Within PBEsol+DMFT at 600 K with a fixed double counting, antiperovskite MgCo3C [Pm-3m] (double counting: fixed, bands: pbesol, kelvin: 600) is found to have a magnetic ions' share of the states at the poorer edge of the gap by DMFT, taken as 0 if there is no gap or a wide band sets it of 0.00 %.
Within r2SCAN meta-GGA, fluorite-type copper dialuminide is found to have a shear modulus of 62.2 GPa, a Young's modulus of 156 GPa, a Poisson ratio of 0.26, a density of 4.14 g/cm³, a hydrostatic bulk modulus of 108 GPa and a universal anisotropy index of 0.10. Experimentally, CuAl2 (I4/mcm) has a shear modulus of 41.4 GPa (4.2 K, ultrasonic pulse-echo), a Poisson's ratio of 0.34 (4.2 K, ultrasonic pulse-echo) and a bulk modulus of 113.4 GPa (4.2 K, ultrasonic pulse-echo). Experimentally, CuAl2 (body-centred tetragonal, I4/mcm) has a Young's modulus of 105 GPa. Experimentally, CuAl2 (θ, I4/mcm) has a density of 4.36 g/cm³.
the Mg3Hg2Se5(100) surface [I-4m2, tetragonal] (slab thickness = 4.3 Å) was studied in DFT (PBEsol), where its theoretical band gap equals 1.57 eV.
Within r²SCAN with HSE06 band edges, a Ti2Ga/CdZnTe2 (001) Schottky junction (remark: this method failed its lab check) is found to have an electron barrier of 0.69 eV and a hole barrier of 0.79 eV.
Within r²SCAN+rVV10, PtSO4 [I222] is found to have a hole mass (along a) of 2.0 m_e and a hole mass (along c) of 10 m_e.
LiMgAg4 [C2/m, monoclinic] was studied in r2SCAN meta-GGA, where its density equals 7.51 g/cm³, its energy above competing phases equals 20 meV/atom, its cohesive energy equals 2.59 eV/atom and its states at Fermi level equals 0.27 per eV per atom.
KLiSi2O5 [P21, monoclinic] was studied in r2SCAN meta-GGA (remark: signs depend on the cell's orientation), where its Pockels coefficient (r61) equals -0.42 pm/V, its Pockels coefficient (r52) equals 0.41 pm/V, its Pockels coefficient (r12) equals -0.36 pm/V, its Pockels coefficient (r32) equals -0.33 pm/V and its Pockels coefficient (r63) equals 0.33 pm/V.
Within r²SCAN+rVV10 with HSE06 band edges, an oxygen substitutional on selenium in Hg2P2Se6 [C2/c, monoclinic] (8f lattice site located at 0.21, 0.11, 0.16) is found to have a zero phonon line (hole capture at charge -2) of 1.50 eV, a relaxation energy (hole capture at charge -2) of 0.72 eV, a mean phonon energy (hole capture at charge -2) of 15 meV, a lower bound on the Huang Rhys factor (hole capture at charge -2) of 47.0, a classical barrier to nonradiative capture (hole capture at charge -2) of 0.21 eV and an emission peak if radiative (hole capture at charge -2) of 0.77 eV.
Within r2SCAN meta-GGA, soluble anhydrite (anhydrous calcium sulfate) [P6422, hexagonal] (remark: signs depend on the cell's orientation) is found to have a piezoelectric strain coefficient (d14) of 0.9 pC/N.
Within rVV10, C2H12F6N6Ti [C2/m, monoclinic] is found to have a bulk modulus of 22 GPa.
Within r²SCAN+rVV10, the trigonal Ti2O (0001)/cubic ScAl3 (111) interface is found to have a work of separation of 3.85 J/m², a shortest distance across of 2.80 Å and a contact potential of 0.43 eV.
Within r²SCAN+rVV10, Ba3Pt2Sb3 [Cmcm, orthorhombic] is found to have an energy of formation of -1.09 eV per atom.
Within BEEF-vdW, La2CdZnP2O2 [P-4m2, tetragonal] is found to have an elastic constant C33 of 87.30 GPa, an elastic constant C44 of 23.01 GPa, a Poisson's ratio (Hill average) of 0.281, a longitudinal speed of sound in a polycrystal of 4.370 km/s, a transverse speed of sound in a polycrystal of 2.412 km/s and an elastic Debye temperature of 297.2 K.
Within r²SCAN+rVV10, AuGeSb [C2, monoclinic] (remark: metallic, and in good metals electrons carry most of the heat) is found to have a bulk over shear modulus of 2.08, a longitudinal sound speed of 3.49 km/s, a transverse sound speed of 1.89 km/s, a mean sound speed of 2.11 km/s, a Debye temperature of 217 K and a minimum lattice thermal conductivity of 0.48 W/(m K).
Within HISS, PtAu3 [P4/mmm, tetragonal] is found to have a density of states within about 0.2 eV of the Fermi level of 0.291 states/eV per atom and a mean Fermi velocity of 11.23 10⁵ m/s.
V4CrRu [Cmmm, orthorhombic] was studied in r2SCAN meta-GGA, where its mean Bader basin volume (V) equals 11.3 Å³, its mean Bader basin volume (Cr) equals 12.9 Å³ and its mean Bader basin volume (Ru) equals 19.0 Å³.